La₂N₂S in C2/c was studied in DFT (r2SCAN), where its stiffness matrix element C11 equals 158 GPa, its stiffness matrix element C12 equals 62.2 GPa, its stiffness matrix element C13 equals 59.3 GPa, its stiffness matrix element C22 equals 155 GPa, its stiffness matrix element C23 equals 46.1 GPa and its stiffness matrix element C33 equals 178 GPa.
Pt₄RhHf in C2/m was studied in DFT (r2SCAN), where its R(450 nm) equals 55 %, its R(550 nm) equals 60 %, its R(633 nm) equals 66 % and its R(650 nm) equals 67 %.
Within DFT (r2SCAN), La6CuGa5 in Cmmm is found to have a partial DOS of La 5d states at E_F per eV and La atom of 0.98, a partial DOS of La 4f states at E_F per eV and La atom of 0.11, a partial DOS of Cu 3d states at E_F per eV and Cu atom of 0.27, a partial DOS of Ga 4s states at E_F per eV and Ga atom of 0.035 and a partial DOS of Ga 4p states at E_F per eV and Ga atom of 0.60.
CaPt3Si in I4mm was studied in DFT (r2SCAN), where its interband imaginary permittivity ε″ at 0.5 eV equals 27, its interband imaginary permittivity ε″ at 0.75 eV equals 30, its interband imaginary permittivity ε″ at 1 eV equals 36, its interband imaginary permittivity ε″ at 1.25 eV equals 39, its interband imaginary permittivity ε″ at 1.5 eV equals 42 and its interband imaginary permittivity ε″ at 2 eV equals 23.
Within hybrid DFT (HSE06), CsPF6 in R-3 is found to have a calculated E_gap of 9.99 eV.
Within DFT (r2SCAN), Al₃IrZr₂ in P6₃/mmc is found to have a volumetric mass density of 7.41 g/cc, an energy relative to competing phases of 11 meV/atom, a cohesive energy E_c of 5.72 eV atom⁻¹ and a DOS(E_F) of 0.53 per eV per atom.
Hf2Ga3Al3 in Pmmm was studied in DFT (r2SCAN), where its wavelength of the dip in reflectivity equals 520 nm and its reflectance at the dip equals 48 %.
Within DFT (r2SCAN), AlHf₂Ge₃(102) surface in Amm2 (Ge-terminated, with Al beneath) is found to have a work function of 4.51 eV.
Within GFN1-xTB (tight binding), Nb₂PtSe₆ in C2/m is found to have a D(E) averaged from about 0.2 eV below to about 0.2 eV above E_F of 0.425 states/eV per atom.
GaV₄C₂As in P-6m2 was studied in optB88-vdW, where its D(E) averaged from about 0.2 eV below to about 0.2 eV above E_F equals 0.589 states/eV per atom.
Within PET-OMAD-S+D3(BJ) (machine-learned potential), Mo₃WS₈ in P-6m2 (+1.12% shear strain between [1-100] and [0001]) (remark: without LO-TO splitting) is found to have a highest phonon wavenumber at q = 0 (without LO–TO splitting) of 470 cm-1.
HfVAt6 in P-31m was studied in r2SCAN+rVV10, where its electron effective mass for density of states calculations equals 1.7 m0, its effective DOS N_c (T = 300 K) equals 5.6e+19 per cm³, its energy separation to the next conduction band of the same spin equals 0.27 eV, its hole effective mass m_p* equals 9.5 m0, its m_dh* equals 13 m0 and its valence-band effective DOS at room temperature equals 1.1e+21 per cm³.
Al₂NiPd₆ in Fmmm was studied in r2SCAN+rVV10, where its calculated E_gap equals 0.00 eV.
Ru(CO)6(BF4)2 in I4/m was studied in r2SCAN+rVV10, where its Pugh's ratio B/G equals 1.60, its speed of longitudinal sound waves equals 3.62 km/s, its sound velocity v_T (shear mode) equals 2.11 km/s, its average elastic wave velocity v_m equals 2.34 km/s, its Θ_D equals 300 K and its minimum phonon thermal conductivity equals 0.81 W/m·K.
Within DFT (r2SCAN), Mg₂SeS in I-42d (at 600 K) is found to have a phonon thermal conductivity along the a axis of 6.4 W/m·K, a κ_L along b of 6.4 W/m·K and a phonon thermal conductivity parallel to c of 6.4 W/m·K.
CsAgTc2O8 in C2/m was studied in r2SCAN shifted to the HSE06 gap, where its photon energy at which the direct absorption coefficient reaches 1 μm⁻¹ equals 3.44 eV, its calculated onset–gap separation (E_onset − E_gap) equals 0.09 eV, its photon energy at which the direct absorption coefficient reaches 10 μm⁻¹ equals 3.71 eV, its direct absorption coefficient at 589 nm equals 0.00 per μm and its ideal PCE at 0.5 μm absorber thickness (direct transitions only) equals 1.5 %.
V2O3 in Iba2 was studied in r2SCAN+U, where its G-modulus equals 86.6 GPa, its tensile modulus equals 229 GPa, its negative ratio of transverse to axial strain equals 0.32, its volumetric mass density equals 4.78 g/cc, its inverse volume compressibility equals 213 GPa and its universal anisotropy factor A_U equals 0.05. Measurements on V2O3 (R-3c) find a density of 4.87 g/cm³ (293 K) and a bulk modulus of 175 GPa (powder, X-ray diffraction under hydrostatic compression). Measurements on V2O3 (α-Al2O3 type (trigonal), R-3c) find a shear modulus of 80.18 GPa (single crystal, 273 K, Hill average, ultrasonic pulse) and a Poisson's ratio of 0.294 (single crystal, 298 K, Hill average, ultrasonic pulse).
Ga₂Pt₂Na in P4/mbm was studied in DFT (r2SCAN), where its ħω_p (intraband, unscreened) equals 5.52 eV, its minimum unscreened plasma energy over polarizations equals 5.32 eV, its energy of the lowest-lying plasmon equals 14.52 eV, its localised surface plasmon Q factor (−ε_1/ε_2) for 633 nm light equals 0.43 and its percentage of solar radiation absorbed by an opaque slab equals 40 %.
Within r2SCAN+U, RhMn₂Sr₃O₉ in P-3m1 is found to have an interband imaginary permittivity ε″ at 3 eV of 2.1 and an interband imaginary permittivity ε″ at 5 eV of 3.1.
Within r2SCAN+rVV10, Y6SiP2Te3 in C2/m is found to have an interband imaginary permittivity ε″ at 3 eV of 8.2 and an interband imaginary permittivity ε″ at 5 eV of 9.7.
Within r2SCAN+rVV10 with HSE06 band edges, In on the As site (In(As)) in InAsS₃ in Pnma (in the growth that favours it most) (remark: further charges may be stable) is found to have a formation energy (E_F = E_g/2) of 0.37 eV.
CoFeSi in Pnma (-1.2% biaxial strain in the (010) plane) was studied in DFT (r2SCAN), where its calculated E_gap equals 0.00 eV.
RhSe₄ in P2₁/c was studied in r2SCAN+rVV10, where its interband imaginary permittivity ε″ at 3 eV equals 15 and its interband imaginary permittivity ε″ at 5 eV equals 7.1.
Sn₄Ni₂Pt in R-3m was studied in PET-OMat-S (machine-learned potential), where its ΔE_f equals -0.32 eV atom⁻¹.